Computed values

When SbPoCl (#186) is calculated with hybrid DFT (HSE06), the calculated energy band gap is 0.78 eV.
When KAuO2 (#63) is calculated with hybrid DFT (HSE06), the calculated energy band gap is 3.23 eV.
When ZnCN2 (#166) is calculated with hybrid DFT (HSE06), the calculated energy band gap is 3.36 eV. In experiments on ZnCN2 (I-42d), the band gap is 4.32 eV (indirect gap).
We ran BEEF-vdW on MgNbVO2F8 (#8) and found that its calculated energy band gap is 2.58 eV.
We ran hybrid DFT (HSE06) on Ca2HfRuO6 (#14) and found that its calculated energy band gap is 1.43 eV.
We ran hybrid DFT (HSE06) on TlNiCrCl6 (#149) and found that its calculated energy band gap is 3.38 eV.
When CsRb2Ir3S6 (#8) ((001) biaxial strain, ε = -2%) is calculated with DD-RSH-CAM, the calculated energy band gap is 2.74 eV.
When Ta3Cr2 (#139) is calculated with hybrid DFT (HSE06), the calculated energy band gap is 0.00 eV.
We ran hybrid DFT (HSE06) on YOBr (#129) and found that its calculated energy band gap is 5.68 eV.
We ran hybrid DFT (HSE06) on TiSiC2 (#115) (uniaxial strain ε = +0.8% along [100]) and found that its calculated energy band gap is 1.68 eV.
We ran r2SCAN+U+rVV10 on Fe2HBr8 (C2/m) and found that its calculated energy band gap is 0.08 eV.
We ran MGGAC on Zn5CdS2Se4 (#1) and found that its calculated energy band gap is 2.62 eV.
When SnSi3 (#166) (+3% biaxial (0001) strain at constant perpendicular cell length) is calculated with hybrid DFT (HSE06), the calculated energy band gap is 0.57 eV.
When Ca3BiP (#15) is calculated with hybrid DFT (HSE06), the calculated energy band gap is 1.42 eV.
We ran N12-SX on CdHg3Mg4S2Se6 (#8) (uniaxial strain ε = -2% along [010]) and found that its calculated energy band gap is 1.14 eV.
When RbFeF4 (#127) is calculated with r2SCAN+U, the calculated energy band gap is 3.61 eV.